Computed values

CsPbMoF6 (space group F-43m, #216) was studied in r²SCAN+U, where its mass per unit volume equals 4.96 g/cm3.
Within PBE, the (11-20) AlYO3 surface (space group P3m1, #156) (8.3-Å-thick slab) is found to have a surface IP of 4.2 eV.
CaCu2S2 (space group P-3m1, #164) was studied in HSEsol, where its ΔEf equals -1.2 eV/atom.
Within PBE, Li2CaAl (space group Fm-3m, #225) is found to have a magnetic moment of 0.0 μ_B/atom.
Li2CO3 (space group Cc, #9) was studied in r²SCAN0, where its calculated minimum direct energy gap equals 8.87 eV, its mass per unit volume equals 2.25 g/cm3 and its energy above the lowest-energy combination of other phases equals 11 meV per atom. In the lab, Li2CO3 (C2/c) shows an optical gap of 7.5 eV (roughly, between 7.1 and 7.6 eV by the onset's assumed shape, at 295 K, by reflection electron energy loss spectroscopy). In the lab, Li2CO3 (monoclinic, C2/c) shows a density of 2.11 g/cm³.
CaPtSn (space group Pnma, #62) was studied in r2SCAN, where its upper edge of the occupied d band equals -2.02 eV.
Within r²SCAN+rVV10, Ca2PdSb (space group Cmcm, #63) (non-spin-polarized) is found to have a ΔEf of -0.7 eV/atom.
Within PBE, rocksalt ZrAs is found to have a ΔEf of -1.1 eV/atom.
Within r2SCAN, TaRhP2 (space group P6_3/mmc, #194) is found to have a magnetic moment of 0.0 μ_B/atom.
Au2InSn3 (space group Pn-3m) was studied in r2SCAN, where its mass per unit volume equals 9.62 g/cm3, its cohesive energy (E_coh) equals 3.28 eV/atom and its N(EF) equals 0.38 per eV per atom.
Within PET-OMat-S (machine-learned potential), cubic BAs (space group F-43m) (at 16 GPa) is found to have a mean atomic volume of 13 Å^3/atom. Measurements on BAs (F-43m) at ambient pressure find a volume of 13.63 Å³/atom (diffraction).
Within HSE06, brannerite-type CdV2O6 is found to have a calculated energy gap of 3.7 eV.
Within r²SCAN+rVV10, SrCaBrClF2 (space group P4mm, #99) is found to have a calculated energy gap of 5.9 eV.
Within HSE06, ZnNH (space group P4/nmm) is found to have a calculated minimum direct energy gap of 2.37 eV.
TaNbO5 (space group I4mm, #107) was studied in HSE06@PBE, where its calculated smallest valence-to-conduction band gap at the same k-point equals 3.168 eV.
LiAlGe (space group I4_1md, #109) was studied in PBE+D3(BJ), where its mean atomic volume equals 20 Å^3/atom. In experiments on LiAlGe (F-43m), the volume is 17.81 Å³/atom (293 K, diffraction).